Q: What does r2SCAN with HSE06 band edges give for the point defect Mg<sub>Ge</sub> in orthoenstatite-type magnesium metagermanate (8c (0.19, 0.03, 0.84))?
A: The (+/2+) charge transition level above the VBM is 0.55 eV, the (+/2+) charge transition level below the CBM is 4.45 eV, the (2-/-) charge transition level above the VBM is 2.84 eV and the (2-/-) charge transition level below the CBM is 2.15 eV.

Task: estimate the HSE06 hybrid DFT result for W<sub>6</sub>VO<sub>12</sub> (space group R-3, #148).
Answer: theoretical band-gap energy 1.02 eV

Q: What does rev-vdW-DF2 give for O<sub>2</sub>BrF (space group Cc, #9) (at 2 GPa)?
A: The mean atomic volume is 14.5 Å³/atom.

Q: What does r2SCAN meta-GGA give for ScSbS<sub>2</sub> (space group C2/c, #15)?
A: The avg. NN distance at the Sb site (2 neighbors) is 2.704 Å.

Task: estimate the optB88-vdW result for IrCoTi<sub>2</sub>As<sub>2</sub> (space group P-4m2, #115) (remark: doubtful: it includes the strain energy of another functional's geometry).
Answer: TiIrAs–TiCoAs mixing energy (F-43m endmembers as reference) 21.49 meV per atom

Task: estimate the r2SCAN with spin–orbit coupling result for HgCuAgGeS<sub>4</sub> (space group I-4, #82) (remark: The undoped crystal's own electrons and holes change the coefficient by 10 μV/K or more up to 10¹⁸ per cm³ at 300 K, up to 10¹⁹ at 600 K and up to 10²⁰ at 900 K, and the second set's often at heavier doping and lower temperature too. Those values, of which some even have their sign reversed, hang on the gap, and on giving electrons and holes the same relaxation time. r2SCAN usually makes a gap too narrow. HSE06 gives these bands a gap of 1.03 eV).
Answer: undoped a-axis Seebeck coefficient at 300 K -354 μV K⁻¹, undoped a-axis Seebeck coefficient at 600 K -170 μV K⁻¹, undoped a-axis Seebeck coefficient at 900 K -121 μV K⁻¹, undoped thermopower at 300 K with ∇T along c -335 μV K⁻¹, undoped thermopower at 600 K with ∇T along c -150 μV K⁻¹ and undoped thermopower at 900 K with ∇T along c -103 μV K⁻¹

Task: estimate the r2SCAN meta-GGA result for the neutral point defect Sc<sub>i</sub> in Cu<sub>2</sub>FeSc<sub>8</sub> (space group C2/m, #12) (33 atoms per supercell).
Answer: max. displacement of host atoms 1.124 Å

Q: What does r2SCAN+rVV10 give for SrGa<sub>2</sub>Se<sub>4</sub> (strontium selenogallate) (space group I422, #97)?
A: The Bader partial charge averaged over Sr sites is 1.56 e, the Bader partial charge averaged over Ga sites is 1.07 e and the Bader partial charge averaged over Se sites is -0.93 e.

Q: What does r2SCAN meta-GGA give for AlCoMn<sub>2</sub> (space group F-43m, #216)?
A: The NN Mn–Al separation is 2.53 Å, the NN Mn–Co separation is 2.53 Å and the smallest manganese–manganese separation d<sub>min</sub> is 2.53 Å.

Q: What does r2SCAN+rVV10 give for C<sub>5</sub>H<sub>3</sub>N<sub>3</sub> (space group P2<sub>1</sub>2<sub>1</sub>2<sub>1</sub>, #19)?
A: The vibrational contribution to the free energy at 50 K is 188 meV per atom, the vibrational contribution to the free energy at 100 K is 186 meV per atom, the vibrational contribution to the free energy at 200 K is 179 meV per atom, the vibrational contribution to the free energy at 298 K is 169 meV per atom, the vibrational contribution to the free energy at 600 K is 115 meV per atom and the vibrational contribution to the free energy at 1000 K is 5 meV per atom.

Task: estimate the r2SCAN meta-GGA result for MnFe3As4 (space group Pm).
Answer: orbital-resolved DOS at E<sub>F</sub> for Mn 3d (eV⁻¹ per Mn atom) 0.49, orbital-resolved DOS at E<sub>F</sub> for Fe 3d (eV⁻¹ per Fe atom) 0.39, orbital-resolved DOS at E<sub>F</sub> for As 4s (eV⁻¹ per As atom) 0.014 and orbital-resolved DOS at E<sub>F</sub> for As 4p (eV⁻¹ per As atom) 0.12

Q: What does r2SCAN meta-GGA give for Ti2WAl (space group P4/mmm)?
A: The modulus of rigidity (G) is 79.6 GPa, the modulus of elasticity is 203 GPa, the ν is 0.28, the mass per unit volume is 7.90 g cm⁻³, the B is 152 GPa and the universal anisotropy index A^U is 0.17.

Task: estimate the r2SCAN+rVV10 result for C<sub>18</sub>H<sub>14</sub>Cl<sub>4</sub>N<sub>2</sub>O<sub>6</sub> (space group P-1, #2).
Answer: rate of change of the band gap with pressure 0.6 meV/GPa, theoretical bandgap volume deformation potential α<sub>V</sub> -0.01 eV, theoretical direct band gap deformation potential ∂E<sub>g</sub>,dir/∂ln V 0.32 eV and B 14.6 GPa

Q: What does r2SCAN with HSE06 band edges give for Zr on La's site in BaLa2ZnO5 (space group I4/mcm) (remark: further charges may be stable)?
A: The zero-phonon line for hole capture in charge state 0 is 3.95 eV, the lattice relaxation energy for hole capture by the 0 charge state is 0.89 eV, the mean energy of the phonons coupled to hole capture by a centre of charge 0 is 56 meV, the lower bound on the HR factor for hole capture at charge 0 is 15.8, the classical energy barrier for hole capture by multiphonon emission at charge 0 is 2.62 eV and the free-to-bound emission peak (radiative hole capture, initial q = 0) is 3.06 eV.

Q: What does r2SCAN meta-GGA give for Er<sub>2</sub>HoLi<sub>3</sub>Se<sub>6</sub> (space group C2/m, #12)?
A: The avg. Bader vol. (Li) is 4.1 Å³, the avg. Bader vol. (Ho) is 15.7 Å³, the avg. Bader vol. (Er) is 15.3 Å³ and the avg. Bader vol. (Se) is 35.7 Å³.

Task: estimate the r2SCAN+D4 result for C<sub>13</sub>H<sub>12</sub>N<sub>2</sub>O<sub>2</sub> (space group P-1, #2) ((001) plane strained biaxially by +2.4%).
Answer: mean atomic volume 9.6 Å³/atom
Experimentally, unstrained C13H12N2O2 (P-1) has a volume of 10.06 Å³/atom (298 K, diffraction).